First-principles data

crystal & space group & case & theory & remark & result & experiment \\
\hline
BaNb₂O₆ (barium metaniobate) & Pbam & (120) surface, half a plane of BaO₂ termination above O, from the bulk band edges & r2SCAN & - & surface ionization energy 5.99 eV & - \\
BiSc4N2S & P-6m2 & - & r2SCAN & - & resistivity times mean free path along worst axis 52.0 ×10⁻¹⁶ Ω m² & - \\
TiCdInCl₆ & P312 & - & r2SCAN & - & shear modulus (Hill average) 7.18 GPa; Young's modulus (Hill average) 19.12 GPa; elastic constant C11 41.87 GPa; elastic constant C12 23.50 GPa; elastic constant C13 13.81 GPa; elastic constant C33 15.48 GPa & - \\
RhSbS & P2₁3 & - & HSE06 & - & lattice constant a 6.018 Å; density 7.823 g/cm³; mean distance to the nearest neighbour 2.457 Å; mean distance from Sb to its 4 nearest neighbours 2.550 Å & a = 6.028 Å (X-ray diffraction), density = 7.79 g/cm³ (pyrite type, 298 K, ordered, X-ray density) \\
PtRh₃Cr₄ & Pmma & - & r2SCAN & - & mean Bader basin volume (Cr) 10.3 Å³; mean Bader basin volume (Rh) 16.7 Å³; mean Bader basin volume (Pt) 18.9 Å³ & - \\
SnCd₂SiP₄ & I-4 & Sn-site Mn & r2SCAN with HSE06 band edges & further charges may be stable & zero phonon line (hole capture at charge -2) 1.12 eV; relaxation energy (hole capture at charge -2) 0.09 eV; emission peak if radiative (hole capture at charge -2) 1.03 eV; emission width at 300 K (hole capture at charge -2) 0.16 eV & - \\
HgTi & P4/mmm & - & r2SCAN & - & shear modulus 52 GPa; Young's modulus 136 GPa & - \\
Ni₄TiMg₃ & P4/mmm & - & r2SCAN & - & formation energy -0.19 eV per atom & - \\
V2Fe3Si & P63/mmc & - & r2SCAN & - & largest spin moment within a sphere 2.08 μB; best other order less best altermagnet -148 meV per magnetic atom & - \\
NiVB₂O₆ & P-1 & calculated at 600 K & r2SCAN+U & - & lattice thermal conductivity (a) 7.2 W/(m K); lattice thermal conductivity (b) 7.2 W/(m K); lattice thermal conductivity (c) 6.0 W/(m K) & - \\
Mn₂SO₆H₂ & C2/c & - & HSE06 & - & sizes of the largest moments within atomic spheres (Mn) 4.22 μB & - \\
RhBaP & Cmce & - & r2SCAN & - & mean Bader charge (Ba) 1.28 e; mean Bader charge (Rh) -0.59 e; mean Bader charge (P) -0.68 e & - \\
demicheleite-(I) (BiSI) & Pnma & - & r2SCAN+rVV10 & - & hole mass (along c) 0.89 m_e; hole mass (along b) 1.4 m_e; hole mass (along a) 1.8 m_e & - \\
Sn₂Sc & I4₁/amd & - & r2SCAN & - & elastic constant (C11) 120 GPa; elastic constant (C12) 67.5 GPa; elastic constant (C13) 40.7 GPa; elastic constant (C33) 94.5 GPa; elastic constant (C44) 38.9 GPa; elastic constant (C66) 61.6 GPa & - \\
Sc6Se2S & P21/c & - & r2SCAN & - & electrons per atom (filled shells, Sc 3d) 2.0; band centre from the Fermi level (filled shells, Sc 3d) -1.64 eV; electrons per atom (filled shells, Se 4p) 4.7; band centre from the Fermi level (filled shells, Se 4p) -5.17 eV; electrons per atom (filled shells, S 3p) 4.7; band centre from the Fermi level (filled shells, S 3p) -5.41 eV & - \\
PtHf₂S₂Se₄ & Cm & uniaxial strain ∥ [001]: +2%, transverse dimensions constant & HSE06+D3(BJ) & - & mean electron effective mass 1.32 electron masses & - \\
Ba(NH₂)₂ (barium amide) & I4₁/amd & - & r2SCAN & - & mean Bader charge (Ba) 1.56 e; mean Bader charge (N) -1.35 e; mean Bader charge (H) 0.28 e & - \\
Sm3Mg2Al & P4/mmm & (001) surface & r2SCAN & - & surface energy 0.96 J/m² & - \\
Rb2Li14Pb3O14 & Immm & Li vacancy, site 16o at 0.23 0.34 0.13 & r2SCAN with HSE06 band edges & further charges may be stable & zero phonon line (electron capture at charge 0) 2.06 eV; relaxation energy (electron capture at charge 0) 1.08 eV; mean phonon energy (electron capture at charge 0) 56 meV; lower bound on the Huang Rhys factor (electron capture at charge 0) 19.1; classical barrier to nonradiative capture (electron capture at charge 0) 0.22 eV; emission peak if radiative (electron capture at charge 0) 0.98 eV & - \\
VTi₃C₂Si₂ & P3m1 & - & r2SCAN & - & density of states within about 0.2 eV of the Fermi level 0.536 states/eV per atom & - \\
YTaO4 & Cmc21 & - & SevenNet-l3i5 (machine-learned potential) & without LO-TO splitting & highest zone-center phonon frequency 884 cm⁻¹ & YTaO4 (M fergusonite (monoclinic)): highest zone-centre phonon = 825 cm⁻¹ (Raman-active modes only, Raman spectroscopy) \\
AuPd₆V & P4/mmm & - & r2SCAN & - & shear modulus 56.1 GPa; Young's modulus 153 GPa; Poisson ratio 0.36; density 12.3 g/cm³; hydrostatic bulk modulus 182 GPa; universal anisotropy index 1.9 & - \\
Zr₂PdNaF₁₁ & C2/m & - & r2SCAN & - & nearest neighbours (Zr–F) 1.96 Å; nearest neighbours (Pd–F) 2.16 Å; nearest neighbours (Na–F) 2.22 Å & - \\
Zn₁₀Ag₂Y & Fmmm & - & r2SCAN & - & wavelength (dip in reflectance) 590 nm; reflectance (dip in reflectance) 61 % & - \\